CaCu5-type SrPt₅ / phonons alone in PBEsol, at 300 K / mean free path of electrons at 300 K 8.3 nm
Sc₃Be₄B₄ (No. 139) / DFT-PBEsol (remark: the magnetic order is undecided) / net moment 0.03 μB per atom
zinc-blende HgSe, under 4 GPa / Stillinger-Weber (force field) / volume 26.3 Å³ per atom [experiment: HgSe (F-43m) at ambient pressure: volume 27.98 Å³/atom (diffraction)]
W₂PtAl₅ (No. 123) / PET-MAD-S 1.6 (machine-learned potential) / lowest optical phonon at the zone centre (negative if imaginary) -61.48 cm⁻¹
Tl₅Tm₂Bi₃Te₁₀ (No. 166) / r²SCAN+rVV10 / density 7.92 g/cm³ / energy above competing phases 6 meV/atom
SrNiPt2Al2 (Cmmm) / DFT-PBE / calculated band gap 0.00 eV
orthorhombic FeSe₂ / DFT-r2SCAN / calculated band gap 0.77 eV [experiment: band gap 1.0 eV (orthorhombic)]
Pt₂Al₃ (No. 164) / DFT-PBEsol / resistivity at 300 K 6.2 μΩ cm
rock-salt MgS (Fm-3m), at 10 GPa / DFT-PBEsol / mean lattice thermal conductivity at 300 K 42.60 W/(m K) / mean lattice thermal conductivity at 300 K with a single isotope of each element 45.63 W/(m K)
ZrMoI₂Cl₅ (No. 7) / r²SCAN+U / volume 35.7 Å³ per atom
2H-SiC (No. 186), (0001) in-plane biaxial strain of +1% / PBE0@PBE / calculated smallest direct gap 5.591 eV [experiment: unstrained SiC (cubic, F-43m): smallest direct gap 6.0 eV (300 K)]
CsBiO₂ (No. 164) / DFT-r2SCAN / energy of formation -1.40 eV per atom